First-principles data

[PET-OMAD-S+D3(BJ) (machine-learned potential)] Mo2Se3Te (P-6m2, no. 187): K0 = 71 GPa
[DFT (r2SCAN)] SrPd6Al12 (R-3m, no. 166): Bader volume averaged over Sr sites = 20.1 Å3, Bader volume averaged over Pd sites = 29.6 Å3, Bader volume averaged over Al sites = 10.7 Å3
[hybrid DFT (HSE06)] Mg0.143Zn0.857V2O6 (C2/m, no. 12), configurationally random alloy: bandgap calculated with spin–orbit coupling (SOC) = 3.86 eV, theoretical minimum vertical gap between the valence and conduction bands = 3.90 eV, theoretical band-gap bowing = 0.07 eV
[DFT (r2SCAN)] MgPdGa (P-62m, no. 189): minimum Pd–Ga interatomic distance = 2.63 Å, minimum Mg–Pd interatomic distance = 2.77 Å
[r2SCAN+U] MnTi3Sn2(PO4)6 (R3, no. 146): K0 = 50 GPa
[DFT (PBEsol)] α-cobalt (P63/mmc, no. 194): cell volume per atom = 10.3 Å³/atom; vs expt.: volume 11.08 Å³/atom (diffraction)
[r2SCAN with HSE06 band edges] crystalline HfNb/HfO2 (remark: a learned potential made the glass; doubtful): p-type Schottky barrier height = 4.25 eV
[r2SCAN+rVV10] CsScS2 (R-3m, no. 166): electron density-of-states effective mass = 1.4 m_0, effective conduction band density of states (300 K) = 3.9e+19 cm^-3, energy of the next conduction band above the lowest one = 1.65 eV, valence-band hole effective mass = 0.81 m_0, hole density-of-states effective mass = 1.8 m_0, hole effective density of states (Nv) at 300 K = 5.8e+19 cm^-3
[DFT (r2SCAN)] Y2HfSi2 (P4/mbm, no. 127): cell volume per atom = 21.9 Å³/atom
[DFT (LDA)] HgHf2Ti (P4/mmm, no. 123): cell volume per atom = 19.1 Å³/atom
[r2SCAN+rVV10 shifted to the HSE06 gap] CsCuO (Cmcm, no. 63): n (E ∥ a, λ = 589 nm) = 1.87, index of refraction for b-polarized light (589 nm) = 1.92, refractive index at 589 nm for light polarized along c = 2.71
[DFT (r2SCAN)] Sc2Co2Sn2C (C2/m, no. 12): number of electrons in occupied 5p states per Sn atom = 3.0, tin 5p band centre (filled states only, Fermi level at zero) = -3.18 eV, number of electrons in occupied 2p states per C atom = 3.4, carbon 2p band centre (filled states only, Fermi level at zero) = -4.27 eV
[r2SCAN+rVV10] K2SrUTe4 (P2/m): cell volume per atom = 37.6 Å³/atom
[r2SCAN+rVV10] C12N2Br2F8 (P21/c, no. 14): energy above hull (E_hull) = 355 meV/atom, cohesive energy per atom = 5.17 eV atom⁻¹, calculated density = 2.58 g/cm^3
[r2SCAN+rVV10] TlCeZnSe3 (Cmcm, no. 63): absolute value of the spin moment μS at the Ce site (SOC included) = 1.00 Bohr magnetons
[DFT (r2SCAN)] Au2Be(001) surface (I4/mmm, no. 139), Au termination above Be: vacuum work function = 4.98 eV
[HSE06 with spin–orbit coupling] CaSc2S4 (Pnma, no. 62), n-type conduction: maximum S²σ/τ at 600 K for abs(S) ≥ 100 μV/K = 12 ×10¹⁰ W/(m K² s), maximum S²σ/τ at 900 K for abs(S) ≥ 100 μV/K = 26 ×10¹⁰ W/(m K² s)
[PBEsol+DMFT at 600 K with a fixed double counting] La3TiBi5 (P63/mcm, no. 193), double counting: fixed, kelvin: 600: proportion of states on the magnetic ions at the poorer edge of the DMFT band gap, defined as 0 if the gap is absent or set by a broad band = 0.00 %
[DFT (r2SCAN)] Fe2MnAl (P4/mmm, no. 123): Im ε_inter at ħω = 3 eV = 12, Im ε_inter at ħω = 5 eV = 6.5
[DFT (r2SCAN)] InGa5P6 (P3m1, no. 156): cell volume per atom = 21.1 Å³/atom
[r2SCAN with spin–orbit coupling] cesium scandium molybdate (P-3m1, no. 164): spin splitting ΔEVB = 0.00 meV, coefficient α of the SOC-induced valence-band spin splitting = 0.00 eV Å, spin splitting of the conduction band = 0.00 meV, k-linear conduction-band spin-splitting coefficient = 0.00 eV Å
[r2SCAN+U] MnTaMoO6 (P42nm, no. 102): Pugh ratio (K/G) = 2.17, vl = 6.66 km s⁻¹, transverse sound velocity = 3.56 km s⁻¹, mean acoustic wave velocity = 3.97 km s⁻¹, Debye temperature (ΘD) = 523 K, minimum lattice thermal conductivity κ_min = 1.5 W/(m·K)
[r2SCAN+rVV10] Cs2LiCl3 (Cmcm, no. 63): cell volume per atom = 30.6 Å³/atom
[r2SCAN+rVV10] La3ZrAs4 (Cmmm, no. 65): bulk resistivity times mean free path along the axis where the product is largest = 28.9 ×10⁻¹⁶ Ω m²
[r2SCAN+rVV10] Mn2VSe6 (C2/m): bulk resistivity times mean free path along the axis where the product is largest = 118 ×10⁻¹⁶ Ω m², charge-current spin polarization Pj = 34 %
[DFT (r2SCAN)] VCoNiPt (Pmmm, no. 47): Curie temperature = 837 K, TMF = 1080 K, Weiss temperature = -951 K, bandwidth of spin-wave excitations = 610 meV
[DFT (r2SCAN)] Mn2VSi (Fm-3m, no. 225): Drude plasma energy ħΩ_p = 3.18 eV, RMS Fermi velocity = 3.14 ×10⁵ m/s, λ × ρ0 = 15.7 ×10⁻¹⁶ Ω m², charge-current spin polarization Pj = -100 %
[DFT (r2SCAN)] W3Mo3Al2 (R32), (10-10) surface, 6.0 Å film: density of states within about 0.2 eV of the Fermi energy = 0.879 states/eV per atom
[DFT (r2SCAN)] GaAl4N2P3 (I-4m2, no. 119), Zn dopant on an Al site (site 1 of 2), on 1 of 20 sublattice sites: a-axis length = 3.560 Å, unit cell dimension c = 24.90 Å, mean distance between the dopant and its 2 nearest neighbours = 2.194 Å, relative change in mean atomic volume = 0.165 %
[r2SCAN+D3(BJ)] C4H20Cl6Ir2O6 (P-1, no. 2), +1.6% equibiaxial strain in (001) (remark: doubtful): harmonic mean of the directional hole effective masses = 6.938 m_0
[DFT (r2SCAN)] Cu2MgO4 (I41/a, no. 88), T = 600 K: frequency ω at which the normalized cumulative κL of 100 nm grains reaches 50% = 91 cm⁻¹, frequency ω at which the normalized cumulative κL of 100 nm grains reaches 90% = 402 cm⁻¹
[DFT (r2SCAN)] DyCuCd (P-62m, no. 189): number of electrons in occupied 5d states per Dy atom = 2.5, dysprosium 5d band centre (filled states only, Fermi level at zero) = -1.94 eV, number of electrons in occupied 3d states per Cu atom = 9.7, copper 3d band centre (filled states only, Fermi level at zero) = -3.19 eV, number of electrons in occupied 4d states per Cd atom = 9.9, cadmium 4d band centre (filled states only, Fermi level at zero) = -9.00 eV